DFT results

Formula  Space group  System  Theory  Average volume per atom [Å3/atom]  experiment
monoclinic SrLa8Ir4  C2/m  -  DFT (r2SCAN)  36  -
HgZnTe2  P3m1  -  PET-OMat-S (machine-learned potential)  33  -
Ru4PtAl5  P4/mmm  -  MACE-MPA-0 (machine-learned potential)  14  -
scheelite SrWO4  I41/a  -  WC  14  -
Li4Sr2CaAs4  Immm  -  DFT (r2SCAN)  21  -
tetragonal NiBO2  I-42d  -  r²SCAN+U  8  -
Ba3PuNb2O9  P-3m1  -  r²SCAN+U  15  -
trigonal La3Sb2Te  P-3m1  -  TM  34  -
triclinic MnPd4Au7  P-1  -  DFT (r2SCAN)  16  -
hexagonal Ta2VNi6Ga3  P63/mmc  -  DFT (r2SCAN)  13  -
WMo10  C2/m  -  hybrid DFT (HSE06)  15  -
tetragonal Zn2ScPd3  P4/mmm  -  DFT (r2SCAN)  15  -
hexagonal Sb2Si3O9  P63/m  -  hybrid DFT (HSE06)  14  -
cubic AlAs  -  +1% biaxial strain in the (111) plane  DFT (r2SCAN)  23  unstrained AlAs (F-43m): volume 22.67 Å³/atom (diffraction)
monoclinic Ca2Ag2In  C2/c  -  DFT (r2SCAN)  25  -
Sr2CaUS6  P21/c  -  r²SCAN+rVV10  25  -
orthorhombic Tm2TeS2  Immm  -  r²SCAN+rVV10  28  -
monoclinic Ba3LaNp2O9  Cm  -  DFT (r2SCAN)  18  -
orthorhombic FeSi3  Cmmm  -  DFT (r2SCAN)  13  -
tetragonal Lu2Ge2O7  P43212  -  DFT-PBEsol  13  volume 12.43 Å³/atom (diffraction)
Cs4Se2TeS3  P1  P1 order with 75% unlike pairs  DFT-PBEsol  36  -
trigonal NaGaW2O8  P-3m1  -  PET-OMAD-S (machine-learned potential)  15  -
tetragonal RuNi2Pt2Pd  I-4m2  -  PET-OMat-S (machine-learned potential)  14  -
tetragonal NbCo3Al2  P4/mmm  at 10 GPa  DFT-PBEsol  12  -